Q: What does WC give for CsRbK2I4 (P2/m)?
A: The mean atomic volume is 46.3 Å³ per atom.

Task: estimate the r2SCAN meta-GGA result for Mo8Ba8O23 (#123).
Answer: mean atomic volume 13.7 Å³ per atom

Q: What does r2SCAN meta-GGA give for AlGa4La5 (#123)?
A: The mean atomic volume is 27.0 Å³ per atom.

Q: What does r2SCAN meta-GGA give for IrNi5Cr2 (#55)?
A: The mean atomic volume is 11.5 Å³ per atom.

Q: What does r2SCAN meta-GGA give for iron diboride (#62)?
A: The mean atomic volume is 7.1 Å³ per atom.
When FeB2 (P6/mmm) is measured, the volume is 8.12 Å³/atom (diffraction).

Task: estimate the r²SCAN+rVV10 result for Pd5As3 (#25).
Answer: mean atomic volume 16.2 Å³ per atom

Q: What does DFT-LDA give for PtLaSi (#109) (-1% biaxial strain in the (001) plane)?
A: The mean atomic volume is 21.0 Å³ per atom.

Q: What does r2SCAN meta-GGA give for Co2PdSiO4 (Fmm2) (+1.5% biaxial strain in the (001) plane)?
A: The mean atomic volume is 11.8 Å³ per atom.